Simulation summary

Compound; Symmetry; Case; Functional; Remark; Result; lab value
La2 P2 Pd1; P63/mmc, no. 194; -; DFT-HSE06; -; calculated band gap 0.00 eV; -
As2 Bi1 Pd7; Fmmm, no. 69; neutral palladium vacancy (V_Pd) (12-fold site), 30-atom cell, chemical potentials of the pure elements; DFT-PBEsol; -; formation energy 0.89 eV; -
Ag3 F1 O4 S1; P-43m, no. 215; ε_biax = -3.6% in the (001) plane; DFT-PBEsol; -; mean electron effective mass 0.42 m_e; -
HfZr3Mo2Si4; Amm2; +2% biaxial strain in the (001) plane, other dimensions held; DFT-PBEsol; -; "density of states within about 0.2 eV of the Fermi level 0.377 states/eV per atom; energy relative to the unstrained cell 16.34 meV/atom; mean in-plane stress, positive in tension 7.472 GPa"; -
C5 Si4 Ti1; I-4, no. 82; ε_biax = +3.6% in the (001) plane; DFT-PBEsol; -; "lowest optical phonon at the zone centre (negative if imaginary) 283.3 cm⁻¹; mean electronic relative permittivity 10.03; long-wavelength refractive index (mean over directions) 3.167; birefringence (extraordinary less ordinary index) -0.065"; -
Al5 Cu4 Sr2; Fmmm, no. 69; -; DFT-r2SCAN; -; "quadrupole coupling size (Cu) 10.2 MHz; highest NQR line (Cu) 5.44 MHz"; -
Rb3KSe2; P-4m2; -; PBEsol+D3; -; hole mass (harmonic mean over directions) 2.250 m_e; -
AlB2-type MnB2; P6/mmm, no. 191; -; DFT-r2SCAN; -; "density 5.37 g/cm³; energy above competing phases -1 meV/atom; cohesive energy 5.52 eV/atom; states at Fermi level 0.08 per eV per atom"; density = 5.3 g/cm³ (hexagonal, 298 K)
Cl1 I1 Mg1 O3; Cmce, no. 64; -; r2SCAN+rVV10; -; "energy above hull 0.0 meV/atom; cohesive energy 3.56 eV/atom; density 4.27 g/cm³; formation energy with spin-orbit coupling -1.357 eV/atom"; -
In5 Sc4 Ti1; P4/mmm, no. 123; -; DFT-r2SCAN; metallic, and in good metals electrons carry most of the heat; "bulk over shear modulus 1.56; longitudinal sound speed 4.79 km/s; transverse sound speed 2.82 km/s; mean sound speed 3.12 km/s; Debye temperature 334 K; minimum lattice thermal conductivity 0.75 W/(m K)"; -
Na2U2SiO8F2; I41/amd; -; DFT-r2SCAN; -; "mean Bader charge (Na) 0.92 e; mean Bader charge (U) 3.12 e; mean Bader charge (Si) 3.32 e; mean Bader charge (O) -1.23 e; mean Bader charge (F) -0.77 e"; -
Ga2 Mn1 Nb1; P4/mmm, no. 123; -; DFT-r2SCAN; -; "width of hyperbolic range 0.00 eV; mean interband ε2 from 800 to 2500 nm 35"; -
HfZrPd12In2; I4/mmm; -; DFT-HSE06; -; formation energy -0.87 eV/atom; -
Cu1 Li2 O12 P4; P-1, no. 2; -; DFT-r2SCAN; -; net magnetic moment 0.05 μB/atom; -
Cs1 Ho1 S2; R-3m, no. 166; -; DFT-HSE06; -; "electronic permittivity 4.53; refractive index 2.13; birefringence 0.108; reflectance below the gap 0.130; electronic polarisability 14.6 Å³ per formula unit"; -
Ag1 Ba1 S3 Y1; Cmcm, no. 63; -; r2SCAN shifted to the HSE06 gap; -; "calculated onset above band gap 0.53 eV; onset of direct absorption at 10 per μm 4.07 eV; direct absorption at 589 nm 0.00 per μm; efficiency of an ideal solar cell 0.5 μm thick by direct absorption 3.6 %"; -
a-Ta28.57O71.43 (at.%); -; chromium-for-tantalum substitution (Cr_Ta); DFT-HSE06; "this method missed its lab check; a learned potential made the glass"; "standard deviation over sites of the vertical level above valence band (charge +1 to 0) 0.53 eV; standard deviation over sites of the vertical level above valence band (charge 0 to -1) 0.36 eV; standard deviation over sites of the vertical level above valence band (charge -1 to 0) 0.17 eV; standard deviation over sites of the vertical level above valence band (charge -1 to -2) 0.56 eV; standard deviation over sites of the vertical level above valence band (charge -2 to -1) 0.36 eV; standard deviation over sites of the vertical level above valence band (charge -3 to -2) 0.41 eV"; -
Yb2O2Se; P-3m1; (01-11) surface, ending in O over Yb; DFT-r2SCAN; -; work function 5.38 eV; -
theta-Al2O3; C2/m, no. 12; uniaxially strained by +3.6% along [100]; DFT-HSE06; -; volume 9.5 Å³/atom; unstrained Al2O3 (C2/m): volume = 9.37 Å³/atom (diffraction)
Fm-3m BaO(100) on I4/mcm AgAuF4(100); -; -; r2SCAN+rVV10 with HSE06 band edges; -; "valence offset (film less substrate) 1.17 eV; conduction offset (film less substrate) 2.09 eV"; -
La2Zr2O7 pyrochlore; -; nitrogen-for-oxygen substitution (N_O), 48f site, fractional coordinates 0.42, 0.12, 0.12; r2SCAN with HSE06 band edges; -; "zero phonon line (electron capture at charge 0) 3.61 eV; relaxation energy (electron capture at charge 0) 1.21 eV; mean phonon energy (electron capture at charge 0) 51 meV; lower bound on the Huang Rhys factor (electron capture at charge 0) 23.9; emission peak if radiative (electron capture at charge 0) 2.40 eV"; -
Ca2 Ge3 Mg6; P-62m, no. 189; -; DFT-r2SCAN; -; "field gradient Vzz (Ca) -0.32 ×10²¹ V/m²; field gradient's asymmetry (Ca) 0.00; quadrupole coupling size (Ca) 0.315 MHz; highest NQR line (Ca) 0.067 MHz; field gradient Vzz (Ge) 4.51 ×10²¹ V/m²; field gradient's asymmetry (Ge) 0.58"; -
SrNbO2N; P42/mcm; -; DFT-r2SCAN; -; "energy above hull 71 meV/atom; cohesive energy 6.22 eV/atom; density 5.72 g/cm³"; -
Au15 Ca2 Sn2; R-3m, no. 166; -; DFT-r2SCAN; -; "interband ε2 (3 eV) 9.0; interband ε2 (5 eV) 5.0"; -
K1 Pd1 Sn1; C2/m, no. 12; -; DFT-r2SCAN; -; "nearest neighbours (Pd–Sn) 2.66 Å; nearest neighbours (K–Pd) 3.31 Å"; -
Ag1 Cl6 Rb1 Se1; P312, no. 149; -; r2SCAN+rVV10; -; "nearest neighbours (Se–Cl) 2.42 Å; nearest neighbours (Ag–Cl) 2.72 Å; nearest neighbours (Rb–Cl) 3.22 Å"; -
kesterite-type Cu2ZnSnSe4; -; -; DFT (LDA); doubtful: it includes the strain energy of another functional's geometry; formation energy -0.36 eV/atom; formation enthalpy = -0.5079 eV/atom (calorimetry of direct synthesis from the elements)
CaV3O5; Cmcm; -; r2SCAN+rVV10; -; net magnetic moment 0.00 μB/atom; -
Hf1 In3 N4; Pm-3m, no. 221; +1.6% biaxial (110) strain at constant perpendicular cell length; DFT-r2SCAN; -; "mean distance to the nearest neighbour 2.356 Å; shortest distance from In to its first shell of neighbours 2.356 Å; longest distance from In to its first shell of neighbours 2.374 Å"; -
Br1 Cl2 K3; P-3m1, no. 164; -; r2SCAN+rVV10; -; "electron mass (in the ab plane) 0.43 m_e; electron mass (along c) 0.42 m_e"; -
ZrAl3-type Pd3In; I4/mmm; neutral In vacancy, In-rich; DFT-r2SCAN; -; unrelaxed formation energy 3.71 eV; -
Br3 F5 Pu3; P-62m, no. 189; -; r2SCAN+U; -; net magnetic moment 1.45 μB/atom; -